Simulation summary

* Ca2ZrTiGe2O10 (P-1, triclinic), at 600 K: r²SCAN lattice thermal conductivity (a) 2.0 W/(m K), lattice thermal conductivity (b) 2.2 W/(m K), lattice thermal conductivity (c) 2.0 W/(m K)
* SrV4O9 (P4/n), at 600 K: r2SCAN+U lattice thermal conductivity 3.7 W/(m K), isotopically pure lattice thermal conductivity 3.7 W/(m K), lattice thermal conductivity in 100 nm grains 2.9 W/(m K), lattice thermal diffusivity 1.3 mm²/s, isochoric heat capacity 2.83 MJ/(m³ K), heat capacity weighted anharmonic linewidth percent of frequency 2.9
* 1:2 ordered perovskite Ba3CoTa2O9, at 600 K: r2SCAN+U lattice thermal conductivity 3.0 W/(m K), isotopically pure lattice thermal conductivity 3.0 W/(m K), lattice thermal conductivity in 100 nm grains 2.5 W/(m K), lattice thermal diffusivity 1.0 mm²/s, isochoric heat capacity 2.84 MJ/(m³ K), heat capacity weighted anharmonic linewidth percent of frequency 3.8
* monoclinic FeGe, at 300 K: r²SCAN (remark: metallic, and in good metals electrons carry most of the heat; the lattice part leaves out scattering by electrons, so may be too high) lattice thermal conductivity 4.6 W/(m K), isotopically pure lattice thermal conductivity 4.6 W/(m K), lattice thermal conductivity in 100 nm grains 3.6 W/(m K), lattice thermal diffusivity 1.7 mm²/s, isochoric heat capacity 2.73 MJ/(m³ K), heat capacity weighted anharmonic linewidth percent of frequency 1.8
* Ba2ZnSe2F2 (P-4m2, tetragonal), at 300 K: r²SCAN lattice thermal conductivity (a) 4.1 W/(m K), lattice thermal conductivity (b) 4.1 W/(m K), lattice thermal conductivity (c) 2.4 W/(m K)
* Ba2ZnSi2O7 (C2/c, monoclinic), at 300 K: r²SCAN lattice thermal conductivity (a) 3.5 W/(m K), lattice thermal conductivity (b) 2.8 W/(m K), lattice thermal conductivity (c) 3.6 W/(m K)
* PtSe2O5 (C2/c), at 300 K: r2SCAN+rVV10 lattice thermal conductivity (a) 2.4 W/(m K), lattice thermal conductivity (b) 3.5 W/(m K), lattice thermal conductivity (c) 5.2 W/(m K)
* SmEr3S6 (P2_1/m, monoclinic), at 300 K: r²SCAN lattice thermal conductivity 3.4 W/(m K), isotopically pure lattice thermal conductivity 3.5 W/(m K), lattice thermal conductivity in 100 nm grains 2.3 W/(m K), lattice thermal diffusivity 2.0 mm²/s, isochoric heat capacity 1.67 MJ/(m³ K), heat capacity weighted anharmonic linewidth percent of frequency 1.8
* WMo3Te2Se2S4 (P3m1, trigonal), at 600 K: r2SCAN+rVV10 (remark: metallic, and in good metals electrons carry most of the heat; the lattice part leaves out scattering by electrons, so may be too high) lattice thermal conductivity (a) 29 W/(m K), lattice thermal conductivity (b) 29 W/(m K), lattice thermal conductivity (c) 0.46 W/(m K)
* Mg2Ga2Se5 (P-3m1), at 300 K: r2SCAN+rVV10 lattice thermal conductivity (a) 7.5 W/(m K), lattice thermal conductivity (b) 7.5 W/(m K), lattice thermal conductivity (c) 0.99 W/(m K)
* Ga2(HPO3)3 (P63/m), at 300 K: r²SCAN lattice thermal conductivity (a) 1.6 W/(m K), lattice thermal conductivity (b) 1.6 W/(m K), lattice thermal conductivity (c) 6.0 W/(m K)
* EuBi2O4I (P4/mmm, tetragonal), at 600 K: r²SCAN lattice thermal conductivity 3.0 W/(m K), isotopically pure lattice thermal conductivity 3.0 W/(m K), lattice thermal conductivity in 100 nm grains 2.6 W/(m K), lattice thermal diffusivity 1.4 mm²/s, isochoric heat capacity 2.11 MJ/(m³ K), heat capacity weighted anharmonic linewidth percent of frequency 5.8
* NiMn2O6 (P-31m), at 600 K: r2SCAN+U lattice thermal conductivity (a) 7.7 W/(m K), lattice thermal conductivity (b) 7.7 W/(m K), lattice thermal conductivity (c) 4.6 W/(m K)
* CaSbAsO6 (P-31c, trigonal), at 300 K: r²SCAN lattice thermal conductivity 12 W/(m K), isotopically pure lattice thermal conductivity 12 W/(m K), lattice thermal conductivity in 100 nm grains 7.4 W/(m K), lattice thermal diffusivity 5.0 mm²/s, isochoric heat capacity 2.38 MJ/(m³ K), heat capacity weighted anharmonic linewidth percent of frequency 0.90
* SrLa2ZrO6 (R3, rhombohedral), at 600 K: r²SCAN lattice thermal conductivity (a) 2.7 W/(m K), lattice thermal conductivity (b) 2.7 W/(m K), lattice thermal conductivity (c) 2.0 W/(m K)
* La3PdO6 (R-3, rhombohedral), at 300 K: r²SCAN lattice thermal conductivity (a) 5.6 W/(m K), lattice thermal conductivity (b) 5.6 W/(m K), lattice thermal conductivity (c) 4.2 W/(m K)
* MnCr2Se3S (Cm, monoclinic), at 600 K: r²SCAN lattice thermal conductivity (a) 1.4 W/(m K), lattice thermal conductivity (b) 3.0 W/(m K), lattice thermal conductivity (c) 1.9 W/(m K)
* delafossite AgFeO2 (R-3m, rhombohedral), at 600 K: r2SCAN+U lattice thermal conductivity 8.5 W/(m K), isotopically pure lattice thermal conductivity 8.6 W/(m K), lattice thermal conductivity in 100 nm grains 6.6 W/(m K), lattice thermal diffusivity 2.7 mm²/s, isochoric heat capacity 3.14 MJ/(m³ K), heat capacity weighted anharmonic linewidth percent of frequency 4.4
* FeB-type ZrGe, at 600 K: r²SCAN (remark: metallic, and in good metals electrons carry most of the heat; by r2SCAN, their part is 27 W/(m K) at 300 K; the lattice part leaves out scattering by electrons, so may be too high) lattice thermal conductivity (a) 9.7 W/(m K), lattice thermal conductivity (b) 11 W/(m K), lattice thermal conductivity (c) 6.1 W/(m K)
* tarbuttite (Zn2(PO4)(OH)), at 300 K: r²SCAN lattice thermal conductivity (a) 3.9 W/(m K), lattice thermal conductivity (b) 4.1 W/(m K), lattice thermal conductivity (c) 3.0 W/(m K)
* VSbO4 (P21/c), at 300 K: r²SCAN lattice thermal conductivity 29 W/(m K), isotopically pure lattice thermal conductivity 29 W/(m K), lattice thermal conductivity in 100 nm grains 15 W/(m K), lattice thermal diffusivity 11 mm²/s, isochoric heat capacity 2.74 MJ/(m³ K), heat capacity weighted anharmonic linewidth percent of frequency 0.77
* SrF2 (P-62m), at 300 K: r²SCAN lattice thermal conductivity 2.0 W/(m K), isotopically pure lattice thermal conductivity 2.0 W/(m K), lattice thermal conductivity in 100 nm grains 1.7 W/(m K), lattice thermal diffusivity 0.76 mm²/s, isochoric heat capacity 2.58 MJ/(m³ K), heat capacity weighted anharmonic linewidth percent of frequency 5.3; vs measured: SrF2 (Fm-3m): thermal conductivity 9.035 W/(m K) (300 K)
* NiGeSe3 (C2/m, monoclinic), at 600 K: r2SCAN+rVV10 lattice thermal conductivity (a) 0.51 W/(m K), lattice thermal conductivity (b) 9.1 W/(m K), lattice thermal conductivity (c) 0.50 W/(m K)
* SrLaMnTaO6 (Pc, monoclinic), at 600 K: r2SCAN+U lattice thermal conductivity 1.8 W/(m K), isotopically pure lattice thermal conductivity 1.8 W/(m K), lattice thermal conductivity in 100 nm grains 1.6 W/(m K), lattice thermal diffusivity 0.61 mm²/s, isochoric heat capacity 2.95 MJ/(m³ K), heat capacity weighted anharmonic linewidth percent of frequency 7.2
* SmSnF7 (P2_1/c, monoclinic), at 600 K: r²SCAN lattice thermal conductivity 1.3 W/(m K), isotopically pure lattice thermal conductivity 1.3 W/(m K), lattice thermal conductivity in 100 nm grains 1.2 W/(m K), lattice thermal diffusivity 0.52 mm²/s, isochoric heat capacity 2.60 MJ/(m³ K), heat capacity weighted anharmonic linewidth percent of frequency 7.5
* AgCdGaTe3 (Cm), at 300 K: r2SCAN+rVV10 lattice thermal conductivity (a) 1.5 W/(m K), lattice thermal conductivity (b) 2.0 W/(m K), lattice thermal conductivity (c) 1.6 W/(m K)
* RuIn3 (P42/mnm), at 300 K: r²SCAN lattice thermal conductivity 3.8 W/(m K), isotopically pure lattice thermal conductivity 3.8 W/(m K), lattice thermal conductivity in 100 nm grains 2.4 W/(m K), lattice thermal diffusivity 2.1 mm²/s, isochoric heat capacity 1.77 MJ/(m³ K), heat capacity weighted anharmonic linewidth percent of frequency 1.2; vs measured: thermal conductivity 5.5 W/(m K) (300 K, less the electrons' part, lattice part)
* Ga5P3Se2S (Pmm2, orthorhombic), at 300 K: r²SCAN lattice thermal conductivity (a) 25 W/(m K), lattice thermal conductivity (b) 11 W/(m K), lattice thermal conductivity (c) 14 W/(m K)
* Sr2AgSbO6 (P21/c), at 600 K: r²SCAN lattice thermal conductivity (a) 2.7 W/(m K), lattice thermal conductivity (b) 2.4 W/(m K), lattice thermal conductivity (c) 2.0 W/(m K)
* BaAlSi5O2N7 (P1, triclinic), at 600 K: r²SCAN lattice thermal conductivity 4.2 W/(m K), isotopically pure lattice thermal conductivity 4.2 W/(m K), lattice thermal conductivity in 100 nm grains 3.7 W/(m K), lattice thermal diffusivity 1.5 mm²/s, isochoric heat capacity 2.85 MJ/(m³ K), heat capacity weighted anharmonic linewidth percent of frequency 2.0
* BiMgO3 (R3, rhombohedral), at 600 K: r²SCAN lattice thermal conductivity (a) 2.0 W/(m K), lattice thermal conductivity (b) 2.0 W/(m K), lattice thermal conductivity (c) 1.9 W/(m K)
* Cu2ZnSiTeSe3 (Cm, monoclinic), at 600 K: r²SCAN lattice thermal conductivity (a) 2.5 W/(m K), lattice thermal conductivity (b) 2.4 W/(m K), lattice thermal conductivity (c) 2.3 W/(m K)